Simulation summary

TiV$_{3}$C$_{4}$ (titanium vanadium carbide) in No. 221
functional: DFT-r2SCAN
bulk elastic modulus: 306 GPa

VMn$_{2}$Al$_{5}$ intermetallic in No. 139
functional: DFT-r2SCAN
bulk elastic modulus: 109 GPa

BaAl$_{2}$AuZn intermetallic in No. 107
functional: PET-MAD-S 1.6 (machine-learned potential)
bulk elastic modulus: 59 GPa

chalcopyrite silver aluminum telluride
functional: r2SCAN+rVV10
bulk elastic modulus: 50 GPa

La$_{5}$YN$_{6}$ (lanthanum yttrium nitride) in No. 12
functional: DFT-r2SCAN
bulk elastic modulus: 135 GPa

Y$_{2}$MgRh$_{3}$ intermetallic in No. 164
functional: DFT-r2SCAN
bulk elastic modulus: 118 GPa

TmHg$_{3}$ intermetallic in No. 194
functional: DFT-r2SCAN
bulk elastic modulus: 73 GPa

Y$_{3}$AgGeS$_{7}$ in No. 173
functional: DFT-r2SCAN
bulk elastic modulus: 67 GPa

Ca2Mn3CuGe4 in P-4m2
functional: DFT-r2SCAN
bulk elastic modulus: 72 GPa

C16H14BaO8 in C2/c
functional: r2SCAN+rVV10
bulk elastic modulus: 14 GPa

Cu$_{2}$ZnSnS$_{4}$ (CZTS) in No. 112
functional: DFT-r2SCAN
bulk elastic modulus: 77 GPa
experimental value: Cu2ZnSnS4 (ordered kesterite, I-4): bulk modulus = 74 GPa (300 K, high-pressure powder XRD)

Sr$_{4}$(CN$_{2}$)N$_{2}$ in No. 62
functional: DFT-r2SCAN
bulk elastic modulus: 51 GPa

YZr$_{2}$Rh$_{4}$Zn intermetallic in No. 166
functional: PET-MAD-S 1.6 (machine-learned potential)
bulk elastic modulus: 145 GPa

BaSrGa$_{2}$Ge$_{2}$ (barium strontium gallium germanide) in No. 194
functional: DFT-r2SCAN
bulk elastic modulus: 48 GPa

Cr$_{2}$NiAu intermetallic in No. 123
functional: DFT (LDA)
bulk elastic modulus: 216 GPa

SnSeS in C2/m
functional: r2SCAN+rVV10
bulk elastic modulus: 32 GPa